- Ni$_3$Co (space group P4/nmm): r2SCAN bulk modulus 219 GPa
- NiCr$_2$O$_4$ (nickel chromite) (space group Imma): r2SCAN+U bulk modulus 192 GPa; vs lab value: NiCr2O4 (I41/amd): bulk modulus = 183 GPa (powder, 300 K, synchrotron XRD in helium-loaded diamond-anvil cell)
- In$_8$IrCu$_3$ (space group Pm-3m): PET-OMat-S (machine-learned potential) bulk modulus 60 GPa
- B2 AlPd (space group Pm-3m): PET-OMAD-S (machine-learned potential) bulk modulus 154 GPa
- C$_6$H$_8$CdCl$_2$N$_2$ (space group P2$_1$/m): r2SCAN+rVV10 bulk modulus 17 GPa
- CaN$_2$ (calcium diazenide) (space group I4/mmm): r2SCAN bulk modulus 87 GPa; vs lab value: bulk modulus = 89 GPa (298 K, synchrotron powder XRD in a diamond-anvil cell)
- Al$_3$W$_4$ (space group I4/mmm): PBEsol bulk modulus 213 GPa
- SnBa (space group I4$_1$/amd): r2SCAN bulk modulus 28 GPa
- Y4CoSe2S (space group P2/m): r2SCAN bulk modulus 74 GPa
- SnNb$_6$Ta (space group Pm-3): r2SCAN bulk modulus 178 GPa
- SnTe (tin telluride) (space group Pnma): r2SCAN bulk modulus 19 GPa; vs lab value: SnTe (cubic, Fm-3m): bulk modulus = 43.3 GPa (single crystal, 250 K, from single-crystal elastic constants)
- Ba2Ru2Ge2C (space group C2/m): r2SCAN bulk modulus 60 GPa
- ordered Mg$_{0.8}$Hg$_{0.2}$O (space group I4/m): HSE06 bulk modulus 156 GPa
- Ti$_6$CSe$_2$ (space group C2/m): r2SCAN bulk modulus 147 GPa
- In$_2$Sr$_6$N (space group Fm-3m): r2SCAN bulk modulus 26 GPa
- Sn$_3$Co$_2$ (space group P6$_3$/mmc): PBEsol bulk modulus 119 GPa
- AuPdTa$_3$ (space group I4mm): r2SCAN bulk modulus 212 GPa
- Cu$_2$S$_3$O$_{12}$ (space group R-3): r2SCAN bulk modulus 58 GPa
- Bi$_2$Ba$_5$Te$_2$ (space group Cmcm): r2SCAN+rVV10 bulk modulus 26 GPa
- NbP$_4$ (space group C2/c): PBEsol bulk modulus 129 GPa
- In$_3$Sr$_2$Ba (space group P4/mmm): r2SCAN bulk modulus 29 GPa
- InAgMgLa (space group F-43m): r2SCAN bulk modulus 57 GPa
- AgPrSb$_2$ (space group P4/nmm): r2SCAN+rVV10 bulk modulus 71 GPa
- Sc4AsTe3 (space group I4/mmm): PET-MAD-S 1.6 (machine-learned potential) bulk modulus 65 GPa
- Cu$_5$Cr (space group Cmmm): PBEsol (remark: not the ground state) bulk modulus 154 GPa
- C$_{11}$H$_{12}$ClNO$_4$ (space group P-1): r2SCAN+rVV10 bulk modulus 18 GPa
- AlGa$_8$Pt$_6$ (space group R-3): r2SCAN bulk modulus 154 GPa
- HgDy (space group Pm-3m): r2SCAN bulk modulus 76 GPa
- Th2Ge (space group I4/mcm): r2SCAN bulk modulus 83 GPa
- Bi$_2$YO$_4$Cl (space group P4/mmm): r2SCAN+rVV10 bulk modulus 83 GPa
- Fe$_2$WV (space group P4/mmm): r2SCAN bulk modulus 179 GPa
- Cd$_2$Na$_4$S$_2$TeSe (space group Cm): PET-OMat-S (machine-learned potential) bulk modulus 27 GPa